DFT results

* monoclinic Cu2GeS3, antisite S on the Ge sublattice, at the chemical potential limit most favorable to the defect: r2SCAN with HSE06 band edges (remark: further charges may be stable) E_f(q = -1, E_F = E_VBM) 3.70 eV, E_f(q = -2, E_F = E_VBM) 4.95 eV
* orthorhombic BaGaIn2Sn (Imm2): r2SCAN reflectance at 450 nm 62 %, reflectance at 550 nm 59 %, reflectance at 633 nm 58 %, reflectance at 650 nm 57 %
* orthorhombic InSc2Te4 (Cmcm): r2SCAN+rVV10 main component V_zz of the EFG tensor at Sc -0.80 ×10²¹ V/m², electric field gradient asymmetry η at the scandium nucleus 0.49, Sc quadrupolar coupling magnitude 4.27 MHz, highest zero-field quadrupole resonance frequency of the Sc nuclei 0.892 MHz, main component V_zz of the EFG tensor at In 12.7 ×10²¹ V/m², electric field gradient asymmetry η at the indium nucleus 0.20
* Sc2AuGa (P4/mmm): r2SCAN ratio of absorption cross-section to particle volume for a small sphere suspended in water at wavelengths of 400 to 700 nm 19 μm²/μm³, ratio of absorption cross-section to particle volume for a small sphere suspended in water at wavelengths of 700 to 1350 nm 5.4 μm²/μm³
* monoclinic Br2K2N4O8Pt (P2_1/c): r2SCAN avg. Bader charge (K) 0.90 e, avg. Bader charge (Pt) 1.04 e, avg. Bader charge (N) 0.52 e, avg. Bader charge (Br) -0.36 e, avg. Bader charge (O) -0.52 e
* ZnAl2GeN4 (I-42m): r2SCAN shifted to the HSE06 gap zero-frequency electronic refractive index 2.12, high-frequency dielectric constant 4.52, refractive index at 589 nm 2.17, optical birefringence (λ → ∞) 0.008, birefringence Δn at 589 nm 0.007, Abbe number 33
* triclinic BiFeOTe2 (P1): r2SCAN n(O 2p) per atom summed over filled states 4.9, E_F-referenced center of mass of the occupied O 2p partial DOS -4.65 eV, n(Te 5s) per atom summed over filled states 1.9, E_F-referenced center of mass of the occupied Te 5s partial DOS -11.19 eV, n(Te 5p) per atom summed over filled states 4.4, E_F-referenced center of mass of the occupied Te 5p partial DOS -2.70 eV
* triclinic C9H16B10N2 (P-1): r2SCAN+rVV10 m_e* (DOS) 3.0 m₀, 300 K effective density of conduction-band states N_C 1.3e+20 cm⁻³, energy distance from the lowest conduction band to the next 0.13 eV, effective mass of a hole (m*_h) 7.9 m₀, valence band DOS mass 7.4 m₀, 300 K effective density of valence-band states N_V 5e+20 cm⁻³
* Pb4(BO3)2(SO4) (P21/c), on the r2SCAN structure: TASK calculated E_g 4.70 eV; vs experiment: band gap 4.03 eV (monoclinic)
* C22H20Mn2N4O12P2 (P-1): r2SCAN+rVV10 n(C 2p) per atom summed over filled states 2.5, occupied C 2p band centre relative to the VBM -6.18 eV, n(P 3p) per atom summed over filled states 1.1, occupied P 3p band centre relative to the VBM -7.42 eV, n(O 2p) per atom summed over filled states 4.9, occupied O 2p band centre relative to the VBM -5.11 eV
* zircon-type ScPO4 (I41/amd): r2SCAN magnetic moment 0.00 μ_B/atom
* Y3Al5O12 (Ia-3d), Cl migration by the vacancy mechanism, garnet, on O's site, paired with a vacancy of O, charge +1: r2SCAN (remark: At the highest saddle the closed shell isn't the lowest electronic state) barrier to long-range migration in three dimensions 3.74 eV, energy at the top of the highest solute-atom jump 3.16 eV
* rhombohedral Ba2FeO6W (R-3m): r2SCAN+U largest sphere-integrated spin magnetic moment 3.46 Bohr magnetons; vs experiment: Ba2FeO6W (I4/m): ordered moment 3.49 μB (for Fe, 10 K, neutron powder diffraction)
* tetragonal GeNbTi2 (P4/mmm): r2SCAN avg. Bader charge (Ti) 0.95 e, avg. Bader charge (Nb) -0.36 e, avg. Bader charge (Ge) -1.53 e
* monoclinic B4LaO12Sc3 (C2/c): r2SCAN hole effective mass along the b axis 1.6 m₀, hole effective mass at 2° from the a axis 3.1 m₀, effective mass of holes at 2° to the ab-plane normal 6.2 m₀
* rhombohedral InS6Y3 (R3): PBEsol Debye temperature from elastic constants 279.6 K
* tetragonal AmBrO (P4/nmm): r2SCAN spin polarization of the current 100 %
* Ni3Cu3Zn2 (Pmmm): r2SCAN n(Ni 3d) per atom summed over filled states 9.0, E_F-referenced center of mass of the occupied Ni 3d partial DOS -1.47 eV, n(Cu 3d) per atom summed over filled states 9.8, E_F-referenced center of mass of the occupied Cu 3d partial DOS -3.04 eV, n(Zn 3d) per atom summed over filled states 10, E_F-referenced center of mass of the occupied Zn 3d partial DOS -7.34 eV
* tetragonal CuHf2Pd3 (P4mm): r2SCAN line resistivity at 8 nm linewidth and 300 K (square cross-section, r2SCAN) 22.8 micro-ohm cm
* VS3O9 (Cc): r2SCAN+U V-projected mean phonon frequency 254 cm-1, S-projected mean phonon frequency 570 cm-1, O-projected mean phonon frequency 491 cm-1
* triclinic Ba2Cu2F12Ni (P-1), at 300 kelvin: r2SCAN+U a-axis κ_ph within one 100 nm crystallite 1.7 W/(m·K), κ_L along b in a single 100 nm grain 1.6 W/(m·K), single-grain lattice thermal conductivity κ_l (c axis, 100 nm grain) 1.3 W/(m·K)
* YPd6Ge4 (P-6m2): r2SCAN ratio of absorption cross-section to particle volume for a small sphere suspended in water at wavelengths of 400 to 700 nm 17 μm²/μm³, ratio of absorption cross-section to particle volume for a small sphere suspended in water at wavelengths of 700 to 1350 nm 5.9 μm²/μm³
* Ga2Te2Se (Cc): r2SCAN+rVV10 and r2SCAN position of the strongest infrared absorption band 190 cm-1, IR intensity of the most intense mode 223 km/mol, ΣI_IR 931 km/mol, highest polar LO phonon frequency 251 cm-1
* hexagonal La4Si5Zn3 (P-6m2): r2SCAN N_5d(E_F) of La in states/(eV·La atom) 1.02, N_4f(E_F) of La in states/(eV·La atom) 0.077, N_3d(E_F) of Zn in states/(eV·Zn atom) 0.014, N_3p(E_F) of Si in states/(eV·Si atom) 0.15